Chlorine at the oxygen position in Ti₂Bi₂O₇ [C2/m, monoclinic] (site 8j at 0.23 0.33 0.74) was studied in r2SCAN with HSE06 band edges (remark: further charges may be stable), where its emission width at 300 K (hole capture at charge 0) equals 0.63 eV.

NdCeCs₂S₄ [P3̄m1, trigonal] was studied in r2SCAN+rVV10, where its electrons per atom (filled shells, Cs 5p) equals 6.0, its band centre from the valence band top (filled shells, Cs 5p) equals -9.67 eV, its electrons per atom (filled shells, Ce 5d) equals 1.7, its electrons per atom (filled shells, Ce 4f) equals 1.2, its band centre from the valence band top (filled shells, Ce 4f) equals -0.32 eV and its electrons per atom (filled shells, Nd 5d) equals 1.7.

RuRbCs₂O₄ [C2, monoclinic] was studied in DFT-r2SCAN, where its electron density of states mass equals 6.8 m_e, its effective density of conduction states at 300 K equals 4.5e+20 per cm³, its distance to the next conduction band of its spin equals 0.02 eV, its hole mass equals 14 m_e, its hole density of states mass equals 13 m_e and its effective density of valence states at 300 K equals 1.2e+21 per cm³.

Rh₆Fe₂B [Fm3̄m, cubic] was studied in DFT-r2SCAN, where its states at the Fermi level per eV per atom of its element (Fe 3d) equals 0.23, its states at the Fermi level per eV per atom of its element (Rh 4d) equals 0.73 and its states at the Fermi level per eV per atom of its element (B 2p) equals 0.088.

Sn₂Pt₅Y [Immm, orthorhombic] was studied in DFT-r2SCAN, where its shear modulus equals 53.1 GPa, its Young's modulus equals 143 GPa, its Poisson ratio equals 0.35, its density equals 14.2 g/cm³, its hydrostatic bulk modulus equals 158 GPa and its universal anisotropy index equals 0.59.

laitakarite (Bi₄Se₂S) was studied in r2SCAN+D4, where its shear modulus equals 17 GPa and its Young's modulus equals 44 GPa.

Conduction electrons in In₂S₃ [Imm2, orthorhombic] was studied in HSE06+SOC, where its highest power factor over relaxation time (300 K) equals 1.9 ×10¹⁰ W/(m K² s), its highest power factor over relaxation time (600 K) equals 5.1 ×10¹⁰ W/(m K² s) and its highest power factor over relaxation time (900 K) equals 9.2 ×10¹⁰ W/(m K² s).

Within DFT-r2SCAN, Zn₂Cu₃Ca₄P₅ [P6₃/mmc, hexagonal] is found to have an electrons per atom (filled shells, Cu 3d) of 9.8, a band centre from the valence band top (filled shells, Cu 3d) of -3.80 eV, an electrons per atom (filled shells, Zn 3d) of 10, a band centre from the valence band top (filled shells, Zn 3d) of -8.33 eV, an electrons per atom (filled shells, P 3p) of 4.8 and a band centre from the valence band top (filled shells, P 3p) of -3.74 eV.

Within DFT-HSE06, Li2Cd3Br8 [C2/m] is found to have a calculated band gap of 4.0 eV.

Within r2SCAN+rVV10, Tl₄SeI₂ [Pbam, orthorhombic] is found to have an energy above hull of 58 meV/atom, a cohesive energy of 2.70 eV/atom, a density of 7.20 g/cm³ and a formation energy with spin-orbit coupling of -0.474 eV/atom.

Within r2SCAN+rVV10, KF·2H₂O [Pmc2₁, orthorhombic] (remark: without LO-TO splitting) is found to have a highest zone-center phonon frequency of 3591 cm⁻¹.

Fm-3m NiSi2(111) on F-43m ZnS(111)B, fit 3 was studied in r2SCAN+rVV10 with HSE06 band edges (remark: this method failed a lab check: a barrier's change between two metals on one substrate), where its electron barrier equals 1.54 eV and its hole barrier equals 1.86 eV.

Within DFT-r2SCAN, Cd₄AuRh [P4/mmm, tetragonal] is found to have a calculated band gap of 0.0 eV.

Within r2SCAN+U+rVV10, RbMgMnCl6 [C2] is found to have a quadrupole coupling size (Mg) of 3.49 MHz, a highest NQR line (Mg) of 0.941 MHz, a field gradient Vzz (Mn) of -4.11 ×10²¹ V/m², a field gradient's asymmetry (Mn) of 0.03, a quadrupole coupling size (Mn) of 32.8 MHz and a highest NQR line (Mn) of 9.84 MHz.

cubic perovskite SrGeO₃ was studied in r2SCANh, where its bulk modulus equals 202 GPa. Measurements on SrGeO3 (Pm-3m) find a bulk modulus of 203 GPa (powder, synchrotron X-ray diffraction at 22-55 GPa).

GaPdCaBa [R3m, rhombohedral] was studied in r2SCAN+rVV10, where its shear modulus equals 5.0 GPa, its Young's modulus equals 14.1 GPa, its Poisson ratio equals 0.40, its density equals 4.46 g/cm³, its hydrostatic bulk modulus equals 19.9 GPa and its universal anisotropy index equals 3.8.

Within HSE06+SOC, hole-type charge carriers in GeAs₂Se₄ [R3̄m, rhombohedral] is found to have a highest power factor over relaxation time (300 K) of 36 ×10¹⁰ W/(m K² s), a highest power factor over relaxation time (600 K) of 78 ×10¹⁰ W/(m K² s) and a highest power factor over relaxation time (900 K) of 100 ×10¹⁰ W/(m K² s).

Within DFT-HSE06, InCu₂GdO₄ [P3̄m1, trigonal] is found to have a calculated least direct gap of 1.96 eV.

Within DFT-r2SCAN, Au₂Mg₂SbAs [Pm, monoclinic] is found to have a formation energy of -0.5 eV per atom.

Ir₃Co [Pmmm, orthorhombic] was studied in DFT-r2SCAN, where its log moment slope with log volume equals 1.51 and its hydrostatic bulk modulus equals 318 GPa.

Within r2SCAN+rVV10, ReHCl₆ [P1̄, triclinic] is found to have a field gradient Vzz (Re) of 1.77 ×10²¹ V/m², a field gradient's asymmetry (Re) of 0.63, a quadrupole coupling size (Re) of 82.9 MHz, a highest NQR line (Re) of 23.3 MHz, a field gradient Vzz (H) of 0.52 ×10²¹ V/m² and a field gradient's asymmetry (H) of 0.38.

Within r2SCAN+D4, CaHOF [R3m, rhombohedral] (+1.6% biaxial strain in the (0001) plane) is found to have a lowest optical phonon at the zone centre (negative if imaginary) of 236.5 cm⁻¹, a mean electronic relative permittivity of 2.170 and a long-wavelength refractive index (mean over directions) of 1.473.

Cs2Li2NpS4 [C2/m] was studied in r2SCAN+rVV10, where its elastic constant (C44) equals 13.3 GPa, its elastic constant (C55) equals 19.3 GPa, its elastic constant (C66) equals 28.9 GPa, its elastic constant (C15) equals 0.3 GPa, its elastic constant (C25) equals 0.2 GPa and its elastic constant (C35) equals 4.4 GPa.

RuTiPb₂O₆ [P4/mmm, tetragonal] was studied in DFT-PBEsol (remark: doubtful), where its volume equals 12 Å³ per atom.

CeOF₂ [P4/mmm, tetragonal] was studied in DFT-r2SCAN, where its nearest neighbours (Ce–O) equals 2.08 Å and its nearest neighbours (Ce–F) equals 2.28 Å.

A neutral missing vanadium atom in Ir₃V [Pm3̄m, cubic] (V-rich) was studied in DFT-r2SCAN, where its unrelaxed formation energy equals 3.59 eV and its change of net moment equals 0.0 μB.

Ga₂(HPO₃)₃·4H₂O [P2₁, monoclinic] was studied in DFT-r2SCAN, where its elastic constant (C11) equals 50.5 GPa, its elastic constant (C12) equals 17.5 GPa, its elastic constant (C13) equals 21.3 GPa, its elastic constant (C22) equals 92.7 GPa, its elastic constant (C23) equals 25.8 GPa and its elastic constant (C33) equals 27.4 GPa.

Within DFT-r2SCAN, Cu₅P [C2/m, monoclinic] is found to have an interband ε2 (3 eV) of 12 and an interband ε2 (5 eV) of 7.3.

Within PBEsol+U, SnZnSc₂O₆ [R3, rhombohedral] is found to have a calculated band gap of 3.3 eV.

Within DFT-r2SCAN, InSm₃S₆ [Pnnm, orthorhombic] (remark: 4f levels left out) is found to have a gap slope with pressure of -27.0 meV/GPa, a calculated gap slope with log volume of 2.25 eV, a calculated least direct gap slope with log volume of 2.25 eV and a hydrostatic bulk modulus of 83.4 GPa.

Within DFT-r2SCAN, Ir₂B [P6₃/mmc, hexagonal] is found to have a volume of 12 Å³ per atom.

Within DFT-r2SCAN, MnB₄ [Pnnm, orthorhombic] is found to have a shear modulus of 263 GPa, a Young's modulus of 601 GPa, a Poisson ratio of 0.14, a density of 4.53 g/cm³, a hydrostatic bulk modulus of 273 GPa and a universal anisotropy index of 0.24. Experimentally, MnB4 (C2/m) has a density of 4.45 g/cm³ (X-ray density). Experimentally, MnB4 (monoclinic, Peierls-distorted, P21/c) has a bulk modulus of 254 GPa (synchrotron powder X-ray diffraction in diamond anvil cell).